First-principles data

Formula & Symmetry & System & experiment & Functional & Remark & Result \\
\hline
C$_{15}$Hf$_{16}$ & No. 166 & - & - & r2SCAN meta-GGA & - & atomic volume 13 A^3/atom \\
NiPt$_{3}$ & No. 12 & - & - & r2SCAN meta-GGA & - & density of states at the Fermi level 0.86 per eV per atom \\
LaO$_{4}$Y & No. 8 & - & - & a fit to the RPA's screening (on r2SCAN's bands) & - & range-separation parameter μ 1.43 Å⁻¹ \\
PdAg2Zn4 & P2/m & - & - & r2SCAN meta-GGA & - & bare Drude plasma energy 7.36 eV; minimum Drude plasma frequency over polarization directions 6.91 eV; lowest plasmon excitation energy 10.13 eV; −ε′/ε″ (633 nm) 1.5; absorptance averaged over the solar spectrum in the opaque limit 21 %; VLT (10 nm film) 31 % \\
Ag$_{4}$Bi$_{3}$InS$_{8}$ & No. 166 & - & - & r2SCAN meta-GGA & - & imaginary part of the dielectric constant due to interband transitions at 0.5 eV 0.03; imaginary part of the dielectric constant due to interband transitions at 0.75 eV 0.15; imaginary part of the dielectric constant due to interband transitions at 1 eV 0.17; imaginary part of the dielectric constant due to interband transitions at 1.25 eV 0.09; imaginary part of the dielectric constant due to interband transitions at 1.5 eV 0.12; imaginary part of the dielectric constant due to interband transitions at 2 eV 7.4 \\
C$_{2}$H$_{4}$S$_{2}$ & No. 33 & external pressure of 4.5 GPa & - & HSE06+D3 & - & distance from sulfur to the furthest atom in its first coordination sphere 1.628 Å; change in cell volume -25.52 % \\
Br$_{6}$Mn$_{15}$O$_{20}$ & No. 225 & - & - & r2SCAN+U shifted to the HSE06 gap & - & n$_{∞}$ 2.43; optical permittivity ε$_{opt}$ 5.91; RI at 589 nm 2.68; direct absorption edge (α = 1 μm⁻¹) 1.66 eV; calculated offset of the absorption onset above the band gap 0.26 eV; direct absorption edge (α = 10 μm⁻¹) 2.03 eV \\
CrRuRh2 & I4/mmm & - & - & r2SCAN meta-GGA & - & imaginary part of the dielectric constant due to interband transitions at 3 eV 25; imaginary part of the dielectric constant due to interband transitions at 5 eV 5.9 \\
NbCo2Pb & Fm-3m & - & - & DFT (PBEsol) & doubtful: two programs disagree under PBEsol & extinction coefficient k at 193 nm 2.305 \\
C$_{14}$H$_{9}$Cl$_{2}$N & No. 2 & - & - & r2SCAN+rVV10 shifted to the HSE06 gap & - & n$_{∞}$ 1.95; optical permittivity ε$_{opt}$ 3.79; RI at 589 nm 2.05; static electronic birefringence 0.626; refractive-index anisotropy at 589 nm 0.777; V$_{d}$ 11 \\
HfMgNiZn & No. 216 & - & - & HSE06 hybrid DFT & - & ΔH$_{f}$ -0.2 eV per atom \\
magnesium zirconium trioxide (MgZrO$_{3}$) & No. 148 & temperature: 300 & - & DFT (PBEsol) & - & lattice thermal conductivity κ$_{l}$ parallel to c at T = 300 K from Boltzmann transport calculations with the PBEsol functional 8.66 W/(m K) \\
Ba$_{4}$C$_{4}$F$_{2}$MgN$_{8}$ & No. 14 & p-type carriers & - & r2SCAN+SOC & - & highest power factor normalised by the relaxation time at 300 K 7.4 ×10¹⁰ W/(m K² s); highest power factor normalised by the relaxation time at 600 K 11 ×10¹⁰ W/(m K² s); highest power factor normalised by the relaxation time at 900 K 11 ×10¹⁰ W/(m K² s) \\
Cu$_{2}$In$_{3}$La$_{3}$Pd & No. 189 & - & - & r2SCAN meta-GGA & - & C11 97.6 GPa; C12 42.3 GPa; C13 69.3 GPa; C33 90.9 GPa; C44 42.5 GPa \\
CrNb2Te2Se4 & P1 & - & - & HSE06 hybrid DFT & - & calculated bandgap energy 0.0 eV \\
CaLa$_{2}$N$_{4}$Th & No. 139 & - & - & r2SCAN+SOC & - & VB spin splitting 0.00 meV; valence-band spin-splitting coefficient α 0.00 eV Å; conduction-band spin splitting 0.00 meV; spin-splitting coefficient α for conduction electrons 0.00 eV Å \\
BiCaMg$_{2}$P & No. 156 & - & - & HSE06 hybrid DFT & - & calculated direct band gap 1.25 eV; calculated E$_{gap}$ with SO coupling 0.60 eV; calculated smallest direct gap including spin–orbit coupling (SOC) 0.67 eV \\
C$_{7}$H$_{3}$NO$_{4}$Pb & No. 14 & - & - & r2SCAN+rVV10 & - & bulk modulus K 25 GPa \\
Rh$_{3}$Zr$_{5}$ & No. 193 & - & - & r2SCAN meta-GGA & - & atomic volume 19 A^3/atom \\
Ta3Si & P42/n & at 300 K & - & r2SCAN meta-GGA & metallic, and in good metals electrons carry most of the heat; the lattice part leaves out scattering by electrons, so may be too high & carrier thermal conductivity LσT at 300 K calculated with PBEsol 5.5 W/(m K); κ$_{L}$ along a in a single 100 nm grain 6.1 W/(m K); intragranular κ$_{lat}$ along the b axis (grain size 100 nm) 6.1 W/(m K); lattice thermal conductivity along the c axis within a single 100 nm grain 7.6 W/(m K) \\
Sr3SnBr4F4 & P4mm & - & - & r2SCAN meta-GGA & - & principal EFG component V$_{zz}$ at the Sn site 3.54 ×10²¹ V/m²; EFG asymmetry (Sn) 0.00 \\
Ge(SeO3)2 & P21/c & electrons & - & HSE06+SOC & - & Seebeck coefficient (1e+18 cm⁻³ doping, 900 K) -645 μV/K; Seebeck coefficient (1e+19 cm⁻³ doping, 900 K) -447 μV/K; Seebeck coefficient (1e+20 cm⁻³ doping, 900 K) -256 μV/K; Seebeck coefficient (1e+21 cm⁻³ doping, 900 K) -108 μV/K \\
CrIn$_{3}$O$_{6}$ & No. 148 & - & - & r2SCAN+U & - & principal EFG component V$_{zz}$ at the In site -5.54 ×10²¹ V/m²; EFG asymmetry (In) 0.50; magnitude of e²qQ/h at the In site 103 MHz; highest-frequency In NQR line 16.9 MHz \\
Cu$_{2}$ScTe$_{3}$ & No. 11 & - & - & r2SCAN+rVV10 & - & mean Bader charge on copper atoms 0.04 e; mean Bader charge on scandium atoms 1.61 e; mean Bader charge on tellurium atoms -0.56 e \\
Cu contact on CdSe(000-1) & - & - & Cu on CdSe: Schottky barrier for electrons 0.33 eV (300 K, vacuum cleaved, photoresponse) & r2SCAN with HSE06 band edges & this method failed a lab check: a barrier's change between two contacts on one III–V crystal; this method failed a lab check: a barrier's change between two nitrides or other such compounds on Si or Ge & Schottky barrier height for electrons -0.15 eV; Schottky barrier height for holes 1.56 eV \\
CdCu2ZnO4 & P-42m & - & - & HSE06 hybrid DFT & - & modulus of rigidity (Hill average) 44.78 GPa; Young's modulus (Voigt–Reuss–Hill average) 119.2 GPa; maximum zone-centre phonon frequency ω$_{max}$ of the modelled cell 616.7 cm⁻¹; maximum local spin moment 0.743 μB; isotropic Poisson ratio (VRH) 0.331; speed of sound (longitudinal, polycrystalline) 5.222 km/s \\
Ag2Mo2O7 & P-1 & N on O's site, site 2i at 0.14 0.75 0.84 & - & r2SCAN with HSE06 band edges & - & trap level E$_{t}$ − E$_{v}$ (+3/+2) 0.52 eV; trap depth E$_{c}$ − E$_{t}$ (+3/+2) 2.56 eV; trap level E$_{t}$ − E$_{v}$ (0/-1) 1.05 eV; trap depth E$_{c}$ − E$_{t}$ (0/-1) 2.03 eV \\
Ga5Al3Se7S & P3m1 & at 2 GPa & - & r2SCAN meta-GGA & - & orientationally averaged effective hole mass (harmonic average) 0.479 m_e \\
GeS$_{5}$Sc$_{6}$ & No. 12 & - & - & r2SCAN meta-GGA & - & C44 80.6 GPa; C55 80.6 GPa; C66 62.9 GPa; C15 -25.1 GPa; C25 25.1 GPa; C35 0.3 GPa \\
AuGd & No. 63 & - & AuGd (Pm-3m): volume 23.19 Å³/atom (diffraction) & r2SCAN meta-GGA & - & atomic volume 24 A^3/atom \\
Ag$_{2}$Br$_{6}$ILi & No. 1 & - & - & r2SCAN+SOC & - & VB spin splitting 45 meV; conduction-band spin splitting 55 meV \\
MgYb & No. 221 & - & - & r2SCAN meta-GGA & - & atomic volume 29 A^3/atom \\